First-principles data

[DFT-HSE06] Ba2O6RhRu (C2/m, no. 12): theoretical smallest direct gap = 0.87 eV
[DFT-HSE06] SrTe2 (I4/mcm): theoretical smallest direct gap = 2.07 eV, theoretical SOC-corrected band gap = 0.83 eV, theoretical direct band gap with SOC = 1.94 eV
[DFT-HSE06] BaAg2Te2 (Pnma): theoretical smallest direct gap = 1.47 eV, theoretical SOC-corrected band gap = 1.31 eV, theoretical direct band gap with SOC = 1.31 eV
[DFT-HSE06] Br7CsNa2Pb2 (I4/mmm, no. 139): theoretical smallest direct gap = 2.60 eV, theoretical SOC-corrected band gap = 1.60 eV, theoretical direct band gap with SOC = 1.60 eV
[DFT-HSE06] magnesium hydrogen selenite (P2_1/c, no. 14): theoretical smallest direct gap = 6.12 eV, theoretical SOC-corrected band gap = 5.94 eV
[DFT-r2SCAN] Ca2SnIrO6 (P21/c): theoretical smallest direct gap = 0.40 eV
[DFT-HSE06] skippenite (Bi2Se2Te): theoretical smallest direct gap = 1.25 eV [experiment: Bi2Se2Te (alloy, R-3m): band gap 0.25 eV (ARPES at 10-80 K)]
[DFT-HSE06] Ca4S3Se (Pm-3m, no. 221): theoretical smallest direct gap = 3.29 eV
[DFT-HSE06] caesium hexafluoroantimonate (R-3, no. 148): theoretical smallest direct gap = 7.53 eV, theoretical SOC-corrected band gap = 7.43 eV
[r²SCAN+rVV10] Pb2Bi2S5 (P-3m1): theoretical smallest direct gap = 1.04 eV, theoretical SOC-corrected band gap = 0.49 eV
[DFT-HSE06] Br3I3K8O (R-3m, no. 166): theoretical smallest direct gap = 3.22 eV, theoretical SOC-corrected band gap = 3.21 eV, theoretical direct band gap with SOC = 3.21 eV
[r²SCAN+rVV10] InS3Sc (P2_1/m, no. 11): theoretical smallest direct gap = 2.12 eV